First-principles data

r2SCANh run on paraelectric SbSI (Pnma), on the r2SCAN+rVV10 structure finished: computed bandgap energy = 2.36 eV [measured: band gap = 1.89 eV (paraelectric orthorhombic Pnma, single crystal, 300 K, optical absorption spectroscopy)]
r2SCAN with HSE06 band edges run on Ba2GeO4 (P21/c), Ba vacancy, site 4e at 0.32 0.66 0.58, in the growth that favours it most finished: E_form at the VBM (q = +1) = 3.21 eV, E_form at the VBM (q = 0) = 3.52 eV, E_form at the VBM (q = -1) = 4.22 eV, E_form at the VBM (q = -2) = 5.84 eV
PET-OMat-S (machine-learned potential) run on Ca3NbFe2S9 (calcium niobium iron sulfide) (P-3m1, #164) finished: heat of formation = -0.83 eV/atom
SCAN run on Hf-Mo-Ag compound Hf2MoAg (Fm-3m, #225) finished: near-Fermi-level density of states (DOS, window half-width ≈ 0.2 eV) = 0.679 states/eV per atom, mean magnitude of the group velocity on the Fermi surface = 4.635 10⁵ m/s
PBEsol run on Co2Al5 (P63/mmc) finished: heat of formation = -0.48 eV/atom [measured: formation enthalpy = -294 kJ/mol (ε)]
PBEsol run on SrMg3S4 (strontium magnesium sulfide) (P4/mmm, #123) finished: V/N = 20.1 Å³ per atom
r2SCAN+rVV10 run on SrYAgSe3 (strontium yttrium silver selenide) (P2_1/m, #11) finished: Ag RMS displacement per axis at 0 K = 0.047 Å, Sr RMS displacement per axis at 0 K = 0.045 Å, Y RMS displacement per axis at 0 K = 0.040 Å, Se RMS displacement per axis at 0 K = 0.043 Å
r2SCAN run on Cu2GaAlO4 (copper gallium aluminum oxide) (P-3m1, #164) finished: 3d orbital population per Cu atom (occupied states) = 9.6, centre of gravity of the occupied Cu 3d states with respect to the top of the valence band = -1.63 eV, 4s orbital population per Ga atom (occupied states) = 0.5, centre of gravity of the occupied Ga 4s states with respect to the top of the valence band = -7.74 eV, 4p orbital population per Ga atom (occupied states) = 0.7, centre of gravity of the occupied Ga 4p states with respect to the top of the valence band = -5.73 eV
r2SCAN run on Cu2ZrTeSeS (C2/m) finished: electron mass parallel to the b-axis = 0.19 m_0, electron mass 29° off the ab-plane normal = 0.64 m_0, effective mass of electrons at an angle of 11° to [10−1] = 2.4 m_0
SOGGA run on V-Cu compound VCu3 (Pm-3m, #221) (remark: without LO-TO splitting) finished: highest-frequency Γ mode without LO–TO splitting = 265 cm-1
r2SCAN+rVV10 run on RhSiSb (R-3m, #166) finished: density = 7.56 g/cm³, energy relative to the most stable decomposition products = 164 meV atom⁻¹, cohesive energy = 4.89 eV/atom, DOS at EF = 0.36 per eV per atom
r2SCAN run on Ni1−xRhx (x = 0.508) (Fm-3m, #225), chemically disordered alloy finished: average first-neighbour Ni–Ni interatomic distance = 2.57 Å, average Ni–Rh nearest-neighbor distance = 2.60 Å, average first-neighbour Rh–Rh interatomic distance = 2.63 Å
r2SCAN run on Co-Cu-Pd compound CoCu2Pd2 (P3m1, #156), at p = 16 GPa finished: lowest zone-center optical phonon frequency (negative if imaginary) = 107.5 cm-1
r2SCAN run on CaCu2O3 (calcium copper oxide) (Cmmm, #65) finished: C11 = 350 GPa, C12 = 176 GPa, C13 = 19.7 GPa, C22 = 345 GPa, C23 = 33.2 GPa, C33 = 132 GPa
r2SCAN shifted to the HSE06 gap run on Sr2GaRuO6 (strontium gallium ruthenium oxide) (C2/m, #12) finished: computed onset–gap separation (E_onset − E_gap) = 0.52 eV, energy at which direct absorption first reaches 10 per micrometre = 2.96 eV, direct absorption coefficient at 589 nm = 0.00 per μm, maximum theoretical PV efficiency for a 0.5-micrometer-thick absorber (direct absorption only) = 7.3 %
MACE-MPA-0 (machine-learned potential) run on Pd-Au-In compound Pd3Au3In2 (Pmmm, #47) finished: heat of formation = -0.36 eV/atom
r2SCAN with HSE06 band edges run on CdZnTe2(001)/Y5Ge3 interface (remark: this method failed its lab check) finished: n-type Schottky barrier height = 0.21 eV, p-type Schottky barrier height = 1.26 eV
r2SCAN+U run on CaTi2O4 (Cmcm) finished: heat of formation = -3.28 eV/atom
HSE06 run on InxBi1−xN (x = 0.933) (P6_3mc, #186), chemically disordered alloy finished: computed bandgap energy = 0.66 eV
r2SCAN run on Ta-Mo-Ir-Pt compound TaMoIrPt (Pmmm, #47) (remark: metallic, and in good metals electrons carry most of the heat) finished: electronic thermal conductivity LσT at 300 K (Wiedemann–Franz) = 82 W/m·K, bulk/shear modulus ratio = 1.83, longitudinal wave velocity = 5.38 km s⁻¹, transverse sound velocity = 3.03 km s⁻¹, average speed of sound = 3.37 km s⁻¹, θD = 403 K, κL,min = 1.0 W/m·K
r2SCAN run on nickel polonide (NiPo) (P6_3/mmc, #194) finished: imaginary part of the interband dielectric function at 3 eV = 12, imaginary part of the interband dielectric function at 5 eV = 5.7
r2SCAN run on Ca2Fe5B4 (Fmmm) finished: imaginary part of the interband dielectric function at 3 eV = 12, imaginary part of the interband dielectric function at 5 eV = 6.5
HSE06 + SOC run on Ca4Hf4O11 (calcium hafnium oxide) (Pm, #6), holes finished: Seebeck coefficient (1e+18 cm⁻³ doping, 900 K) = 609 μV K⁻¹, Seebeck coefficient (1e+19 cm⁻³ doping, 900 K) = 412 μV K⁻¹, Seebeck coefficient (1e+20 cm⁻³ doping, 900 K) = 225 μV K⁻¹, Seebeck coefficient (1e+21 cm⁻³ doping, 900 K) = 89 μV K⁻¹
r2SCAN+U run on LuMoO4 (lutetium molybdenum oxide) (C2/c, #15), at a temperature of 600 K finished: a-axis lattice thermal conductivity of a single 100 nm grain = 2.9 W/m·K, intragranular κ_lat along the b axis (grain size 100 nm) = 2.2 W/m·K, lattice thermal conductivity κL of an individual 100 nm crystallite along the c axis = 2.8 W/m·K